Computed values

r2SCAN+rVV10 predicts that orthorhombic AgBeF3 (No. 36) has a mean atomic volume of 11.7 Å³/atom.

As measured, CdO (Fm-3m) at ambient pressure has a volume of 12.94 Å³/atom (diffraction). BLYP gives rock-salt CdO (pressurized to 6 GPa) a mean atomic volume of 13.6 Å³/atom.

In experiments on ScPt (Pm-3m), the volume is 17.48 Å³/atom (diffraction). GGA-PBE predicts that B2 ScPt (No. 221) has a mean atomic volume of 18.0 Å³/atom.

r2SCAN+U predicts that orthorhombic NiVO3 (No. 63) has a mean atomic volume of 13.7 Å³/atom.

r²SCAN gives triclinic Cu3Fe2Te2O12 (No. 1) a mean atomic volume of 10.7 Å³/atom.

r2SCAN+rVV10 predicts that AgBa2InO4 (P4/mmm) has a mean atomic volume of 18.4 Å³/atom.

Experiment gives LiRuIn2 (Fm-3m) a volume of 16.69 Å³/atom (diffraction). GGA-PBEsol gives cubic LiRuIn2 (No. 225) a mean atomic volume of 16.6 Å³/atom.

r2SCAN+rVV10 gives tetragonal NbNi5Te2 (No. 139) a mean atomic volume of 16.3 Å³/atom.

As measured, Tl2Te3 (Cc) has a volume of 32.91 Å³/atom (diffraction). r2SCAN+rVV10 predicts that orthorhombic Tl2Te3 (No. 71) has a mean atomic volume of 34.0 Å³/atom.

r²SCAN predicts that austenitic Ni2MnGa has a mean atomic volume of 12.0 Å³/atom.

r²SCAN gives Cr2OsSi (F-43m) a mean atomic volume of 12.8 Å³/atom.

r2SCAN+rVV10 gives orthorhombic Ce2O3(CO3) (No. 63) (NM calculation) a mean atomic volume of 11.4 Å³/atom.

optB88-vdW predicts that tetragonal TaRhCo2 (No. 123) has a mean atomic volume of 12.9 Å³/atom.

r2SCAN+U gives monoclinic Li2CoF5 (No. 12) a mean atomic volume of 10.9 Å³/atom.

r²SCAN predicts that antiperovskite La3InO (No. 221) has a mean atomic volume of 26.3 Å³/atom.

Experimentally, BaYMn2O6 (P2) has a volume of 11.58 Å³/atom (diffraction). GGA-PBE gives orthorhombic BaYMn2O6 (No. 51) a mean atomic volume of 11.7 Å³/atom.

r²SCAN predicts that ScMgSn (I4/mmm) has a mean atomic volume of 22.9 Å³/atom.

LDA predicts that hexagonal CaIn2 (No. 194) has a mean atomic volume of 25.0 Å³/atom.

As measured, Pt2Si (I4/mmm) has a volume of 15.49 Å³/atom (diffraction). LDA gives Pt2Si (I4/mmm) a mean atomic volume of 15.1 Å³/atom.

PET-OMAD-S (machine-learned potential) predicts that AgMgPdSn (F-43m) has a mean atomic volume of 17.4 Å³/atom.

LDA predicts that cubic ordered ZnTe0.75Se0.25 (No. 215) has a mean atomic volume of 25.6 Å³/atom.

GGA-PBE predicts that DyIr2AlSi (P4/nmm) has a mean atomic volume of 17.3 Å³/atom.

As measured, unstrained RuAl (Pm-3m) has a volume of 13.39 Å³/atom (diffraction). GGA-PBEsol gives B2 RuAl (Pm-3m) (+1.6% uniaxial strain along [110]) a mean atomic volume of 13.3 Å³/atom.

r2SCAN+rVV10 predicts that tetragonal La2SbN (No. 129) has a mean atomic volume of 26.8 Å³/atom.

As measured, Cs2NaBiCl6 (Fm-3m) has a volume of 31.87 Å³/atom (298 K, diffraction). GGA-PBEsol gives double perovskite Cs2NaBiCl6 a mean atomic volume of 31.5 Å³/atom.

PET-OMAD-S (machine-learned potential) predicts that cubic LiRuAl2 (No. 225) has a mean atomic volume of 13.3 Å³/atom.

Experimentally, Sn (I41/amd) has a volume of 27.06 Å³/atom (298 K, diffraction). PET-OMat-S (machine-learned potential) gives hexagonal diamond Sn (P63/mmc) a mean atomic volume of 36.8 Å³/atom.

As measured, Sc (P63/mmc) has a volume of 25.00 Å³/atom (diffraction). PET-OMat-S (machine-learned potential) gives hcp Sc (P63/mmc) a mean atomic volume of 24.7 Å³/atom.

In experiments on ZnS (P63mc), the volume is 19.81 Å³/atom (diffraction). Stillinger-Weber (force field) predicts that wurtzite ZnS (No. 186) has a mean atomic volume of 19.7 Å³/atom.

r²SCAN predicts that rhombohedral Li2Ni3PdGe2 (No. 160) has a mean atomic volume of 11.8 Å³/atom.

r²SCAN gives Mo2CrB2 (P4/mbm) a mean atomic volume of 10.5 Å³/atom.

GGA-PBEsol predicts that PtAl5 (P4/mmm) has a mean atomic volume of 15.6 Å³/atom.